Computed values

1. CdInPSe (R3m), electrons: HSE06+SOC thermopower S with 1e+18 carriers/cm³ at 900 K -343 uV/K, thermopower S with 1e+19 carriers/cm³ at 900 K -164 uV/K
2. ordered Sr0.5Ca0.5Te (R-3m, no. 166), (10-17) surface plane, outermost layer half a layer of Ca, subsurface Te, from the bulk band edges: HSE06 VBM depth below vacuum 4.72 eV
3. Pr3SbO7 (Cmcm): r²SCAN elastic stiffness constant C44 64.2 GPa, elastic stiffness constant C55 99.0 GPa, elastic stiffness constant C66 76.1 GPa
4. CH4N2Se (Pnma, no. 62), lattice fixed to that of CH4N2S: r2SCAN+D3(BJ) calculated direct gap Eg,dir 3.197 eV
5. AgCrP2S6 (silver chromium thiophosphate) (P2/c, no. 13), [001] axis strained uniaxially by +2.4%: PBEsol+DMFT (remark: not the ground state) largest local d moment surviving at long times in the paramagnet 3.166 μB, largest instantaneous d-shell magnetic moment 3.370 μB
6. SrIn2P2 (P6_3/mmc, no. 194): r2SCAN and r2SCAN+rVV10 highest polar longitudinal optical phonon frequency 320 1/cm
7. MgNiGa6 (R-3m, no. 166): r²SCAN mean imaginary part of the interband dielectric function from 800 to 2500 nm 83
8. SrAlGeH (P3m1, no. 156): r²SCAN mean on-site interatomic force constant (IFC) for Sr 71 N/m, mean on-site interatomic force constant (IFC) for Al 155 N/m, mean on-site interatomic force constant (IFC) for Ge 129 N/m, mean on-site interatomic force constant (IFC) for H 63 N/m
9. BaNb2O6 (Pmma): HSE06 calculated VBM–CBM gap 3.22 eV; vs experiment: BaNb2O6 (C2221): band gap 3.77 eV (powder, diffuse reflectance)
10. Ni9GaB8 (Cmcm, no. 63): r²SCAN Ni 3d projected DOS at the Fermi level (states/eV per Ni atom) 0.63, Ga 4s projected DOS at the Fermi level (states/eV per Ga atom) 0.096, Ga 4p projected DOS at the Fermi level (states/eV per Ga atom) 0.14, B 2p projected DOS at the Fermi level (states/eV per B atom) 0.22
11. Fm-3m NbN(100) on P21 HfZrO4(001) [ferroelectric hafnia (100)]: r2SCAN+rVV10 (remark: this method failed a lab check: work of separation) work of interfacial separation 2.25 J m⁻²
12. Zn2GaAsO6 (C2/c), electrons: r2SCAN+SOC thermopower S with 1e+18 carriers/cm³ at 600 K -414 uV/K, thermopower S with 1e+19 carriers/cm³ at 600 K -223 uV/K, thermopower S with 1e+20 carriers/cm³ at 600 K -76 uV/K
13. MoSbS4 (P-1, no. 2): r2SCAN+rVV10 largest atomic magnetic moment 0.70 μB, μ_0M_s 0.00 T, E(lowest non-FM order) − E(FM) -18 meV per magnetic atom
14. Au2HfTe3 (C2/m, no. 12): r2SCAN+rVV10 E_above_hull 45 meV/atom, cohesive energy per atom 4.11 eV atom⁻¹, density 9.87 g/cm³, ΔHf (incl. SOC) -0.465 eV atom⁻¹
15. Co2P2O7 (cobalt(II) pyrophosphate) (C2/m, no. 12), magnetic ordering: UUD: r²SCAN net magnetization 0.18 μB per atom
16. monoclinic lanthanum orthotantalate: r²SCAN B/G 2.34, P-wave velocity VP 5.32 km s⁻¹, transverse sound velocity 2.77 km s⁻¹, vm 3.10 km s⁻¹, Debye temperature 387 K, κL,min 1.1 W/(m·K)
17. KIn(TeO3)2 (Pnma): r²SCAN E_above_hull 0.0 meV/atom, cohesive energy per atom 3.98 eV atom⁻¹, density 5.15 g/cm³, ΔHf (incl. SOC) -1.481 eV atom⁻¹
18. VNbWC3 (I4mm): HSE06 formation enthalpy -0.30 eV atom⁻¹
19. KN3 (potassium azide) (P4/mmm, no. 123): RPA@r2SCAN formation enthalpy 0.00 eV atom⁻¹; vs experiment: KN3 (I4/mcm): formation enthalpy -1.7 kJ/mol (298 K, tabulated standard enthalpy of formation)
20. ThFeAsN (P4/nmm, no. 129): r²SCAN Bader partial charge averaged over Th sites 2.36 e, Bader partial charge averaged over Fe sites 0.51 e, Bader partial charge averaged over As sites -1.16 e, Bader partial charge averaged over N sites -1.71 e
21. Rb2PbCeSe4 (P2/m): r2SCAN+rVV10 mean Bader basin volume V_Bader of Rb 29.0 Å³, mean Bader basin volume V_Bader of Pb 26.1 Å³, mean Bader basin volume V_Bader of Ce 20.1 Å³, mean Bader basin volume V_Bader of Se 38.5 Å³
22. Ag2BaSnSe4 (001) grown on Si2CN4 (100): r2SCAN+rVV10 work of interfacial separation 0.54 J m⁻², smallest cross-interface atomic separation 2.18 angstrom, interface dipole barrier -0.33 eV
23. ordered Hf0.75Zr0.25S2 (R-3m, no. 166), freestanding sheet, 2-layer-thick film: PET-OMAD-S+D3(BJ) (machine-learned potential) cleavage energy 0.62 J m⁻²
24. ZrNbAl (I4/mmm, no. 139): r²SCAN optical dielectric constant (real part, 633 nm) 0.46, Im(ε) at 633 nm 18
25. Tl2PtI4Br2 (C2/m, no. 12): r2SCAN+rVV10 E_above_hull 6 meV/atom, cohesive energy per atom 2.71 eV atom⁻¹, density 6.95 g/cm³, ΔHf (incl. SOC) -0.479 eV atom⁻¹
26. MgTe (magnesium telluride) (F-43m, no. 216): HSE06+D3 calculated direct band gap 3.52 eV, calculated E_gap with SO coupling 3.20 eV, density 3.93 g/cm³, formation energy ΔEcp relative to the most competing phases 68 meV/atom; vs experiment: band gap 3.6 eV; MgTe (wurtzite, P63mc): density 3.85 g/cm³
27. Nb2PdTe6 (C2/m, no. 12): r2SCAN+rVV10 Pd 4d projected DOS at the Fermi level (states/eV per Pd atom) 0.094, Nb 4d projected DOS at the Fermi level (states/eV per Nb atom) 0.49, Te 5s projected DOS at the Fermi level (states/eV per Te atom) 0.005, Te 5p projected DOS at the Fermi level (states/eV per Te atom) 0.16
28. K2Co3V2O8(OH)2 (C2/m): r2SCAN+U potassium electric field gradient (Vzz) 2.13 ×10²¹ V/m², potassium electric field gradient (EFG) asymmetry parameter 0.95, magnitude of e²qQ/h at the K site 3.11 MHz, maximum potassium nuclear quadrupole resonance (NQR) frequency 1.77 MHz, vanadium electric field gradient (Vzz) -0.37 ×10²¹ V/m², vanadium electric field gradient (EFG) asymmetry parameter 0.11
29. CaMnMo2O8 (I-4m2): r2SCAN+U antiferromagnetic transition temperature 4.0 K, mean-field estimate of the ordering temperature 5.3 K, Curie–Weiss θ -6.2 K, energy width of the spin-wave spectrum 0.58 meV, maximum spin wave speed c_max 0.30 km s⁻¹
30. ordered Al0.25In0.75Br3 (C2, no. 5): PET-MAD-S 1.6+D3(BJ) (machine-learned potential) V/N 30.1 Å3/atom
31. Ho2Zn(SO4)2(TeO3)2 (P-1, no. 2): HSE06 (remark: 4f levels left out) calculated direct band gap 5.96 eV, calculated E_gap with SO coupling 5.79 eV, calculated min. direct gap (incl. SOC) 5.91 eV
32. Sc4Rh5Ga (P4/mmm, no. 123): r²SCAN Sc 3d projected DOS at the Fermi level (states/eV per Sc atom) 0.17, Rh 4d projected DOS at the Fermi level (states/eV per Rh atom) 0.23, Ga 4s projected DOS at the Fermi level (states/eV per Ga atom) 0.013, Ga 4p projected DOS at the Fermi level (states/eV per Ga atom) 0.22